DFT results

Task: estimate the DFT-r2SCAN result for Ta<sub>3</sub>Nb<sub>3</sub>As<sub>3</sub>Sb<sub>2</sub>P in C2, No. 5.
Answer: lattice constant a 4.993 Å, lattice constant b 11.88 Å, lattice constant c 7.855 Å, density 9.905 g/cm³, mean distance to the nearest neighbour 2.612 Å and β of the conventional cell 108.2 °

Task: estimate the DFT-r2SCAN result for YScSe<sub>2</sub>O<sub>6</sub>F<sub>2</sub> in Pm, No. 6.
Answer: lattice constant a 4.253 Å, lattice constant b 6.845 Å, lattice constant c 6.427 Å, density 3.793 g/cm³, mean distance to the nearest neighbour 1.842 Å and β of the conventional cell 95.00 °

Task: estimate the PBE+D3 result for skutterudite CoSb<sub>3</sub>.
Answer: lattice constant a 9.002 Å
Experimentally, it has a = 9.039 Å (skutterudite, 298 K).

Task: estimate the optB86b-vdW result for SrTa<sub>2</sub>O<sub>6</sub> in Pnma, No. 62.
Answer: lattice constant a 11.061 Å, lattice constant b 7.651 Å and lattice constant c 5.620 Å
Measurements on it find a = 11.013, b = 7.632, c = 5.621 Å (diffraction, on the paper's own axes).

Q: What does DFT-r2SCAN give for a Pb-on-Sc substitution in AlB2-type ScB<sub>2</sub> in P6/mmm, No. 191 (6.25% Pb doping)?
A: The lattice constant a is 3.138 Å, the lattice constant c is 3.588 Å, the mean distance from the doped site to its 12 nearest neighbours is 2.665 Å and the change in volume per atom is 1.461 %.

Task: estimate the DFT-r2SCAN result for TiNbCo<sub>4</sub> in F-43m, No. 216.
Answer: lattice constant a 6.717 Å, density 8.253 g/cm³ and mean distance to the nearest neighbour 2.511 Å

Q: What does DFT-PBEsol give for Li<sub>2</sub>SiSe<sub>2</sub>S in Cmc2<sub>1</sub>, No. 36?
A: The lattice constant a is 12.32 Å, the lattice constant b is 7.025 Å, the lattice constant c is 5.931 Å, the density is 3.001 g/cm³, the mean distance to the nearest neighbour is 2.303 Å and the mean distance from S to its 4 nearest neighbours is 2.351 Å.

Q: What does DFT-r2SCAN give for Pb<sub>3</sub>CdTe<sub>4</sub> in Pmmm, No. 47 (-1% biaxial strain parallel to (001))?
A: The lattice constant a is 4.482 Å, the lattice constant b is 6.411 Å, the lattice constant c is 9.123 Å, the density is 7.882 g/cm³, the mean distance to the nearest neighbour is 3.149 Å and the shortest distance from Cd to its first shell of neighbours is 3.082 Å.

Task: estimate the DFT-r2SCAN result for Rb<sub>2</sub>KRhCl<sub>6</sub> in P-3m1, No. 164.
Answer: lattice constant a 7.090 Å and lattice constant c 7.578 Å

Q: What does DFT-r2SCAN give for In<sub>6</sub>GaAs<sub>3</sub>Sb<sub>4</sub> in Cm, No. 8 (external pressure of 1 GPa)?
A: The lattice constant a is 19.27 Å, the lattice constant b is 4.432 Å, the lattice constant c is 10.82 Å, the density is 5.689 g/cm³, the mean distance to the nearest neighbour is 2.657 Å and the shortest distance from As to its first shell of neighbours is 2.475 Å.

Task: estimate the DFT-r2SCAN result for Ga<sub>2</sub>BP<sub>2</sub>As in I-4m2, No. 119.
Answer: lattice constant a 3.654 Å, lattice constant c 16.07 Å, density 4.444 g/cm³, mean distance to the nearest neighbour 2.228 Å and mean distance from As to its 4 nearest neighbours 2.375 Å

Task: estimate the DFT-r2SCAN result for WNi8 in I4/mmm.
Answer: lattice constant a 7.461 Å, lattice constant c 3.535 Å, density 11.03 g/cm³ and mean distance to the nearest neighbour 2.480 Å

Q: What does LAK give for Nb<sub>2</sub>SnC MAX phase?
A: The lattice constant a is 3.299 Å and the lattice constant c is 13.964 Å.
In the lab, it shows a = 3.24, c = 13.8 Å (MAX phase).

Q: What does DFT-HSE06 give for SiC<sub>2</sub>N<sub>4</sub> in Pn-3m, No. 224 (+2.4% biaxial strain parallel to (111))?
A: The lattice constant a is 6.596 Å, the density is 1.259 g/cm³, the mean distance to the nearest neighbour is 1.269 Å, the shortest distance from C to its first shell of neighbours is 1.200 Å, the longest distance from C to its first shell of neighbours is 1.201 Å and the strain normal to the (111) plane is -6.885 %.

Q: What does DFT-r2SCAN give for ordered NaBr<sub>0.75</sub>Cl<sub>0.25</sub> in Amm2, No. 38 (remark: doubtful: two programs disagree under PBEsol)?
A: The lattice constant a is 4.739 Å, the lattice constant b is 10.97 Å and the lattice constant c is 10.70 Å.

Q: What does DFT-r2SCAN give for YGa<sub>2</sub>Sb in P4/mmm, No. 123?
A: The lattice constant a is 4.501 Å and the lattice constant c is 4.335 Å.